| crystal | symmetry | system | method | result | experiment |
|---|---|---|---|---|---|
| TiTaMo2 | Fm-3m | - | DFT-r2SCAN | V/N 16.2 A^3/atom | - |
| YIF | P4/nmm, no. 129 | - | rev-vdW-DF2 | density 5.71 g/cc; energy relative to competing phases 253 meV/atom | - |
| orthorhombic PtSi | - | - | DFT-r2SCAN | E_form -0.69 eV atom⁻¹ | formation enthalpy -120 kJ/mol (298.15 K) |
| rock-salt ZrN | Fm-3m | -1.5% biaxial strain in the (001) plane | PET-OMat-S (machine-learned potential) | strain energy E_s 9.682 meV/atom; mean in-plane stress σ_∥ (positive = tensile) -8.952 GPa | - |
| NaLuTe2 | R-3m | - | DFT-HSE06 | calculated electronic band gap 1.89 eV | - |
| Li₂InSn | P4/mmm, no. 123 | - | r2SCAN+rVV10 | hyperbolic bandwidth 0.00 eV; chroma in the L*a*b* color space 3; L* value 94; CIELAB red–green component -1; colour coordinate b* 2; lowest principal plasma energy 7.91 eV | - |
| TaSeS | R3m | - | DFT-r2SCAN | solar absorptance α_s (flat surface) 62 %; T_vis (daylight, 200 nm thick film) 6 % | - |
| CaMgCdBr₆ | P312, no. 149 | - | r2SCAN+rVV10 | density 4.14 g/cc; energy relative to competing phases 13 meV/atom; energy of cohesion 3.26 eV atom⁻¹ | - |
| CO₂ | I-42d, no. 122 | - | PBE0@PBE | calculated electronic band gap 10.79 eV | - |
| crystal of GaAs with beryllium doping of 10^19.25 per cm³, thermally annealed at 550 °C following 550 °C growth at anion share 0.52 under hydrogen at 10^−1 bar | - | - | VASP (PBEsol with hybrid band edges) | log10 p (cm^-3) 19.25; acceptor level measured from the valence-band edge 0.0202 eV; dopant chemical potential relative to saturation -0.0671 eV | - |
| BaSn(PO4)2 | C2/m | - | DFT-r2SCAN | magnetic moment 0.00 μ_B/atom | - |
| LiScMg₂Sn₂ | P-4m2, no. 115 | - | r2SCAN+rVV10 | ε_s 17.2 | - |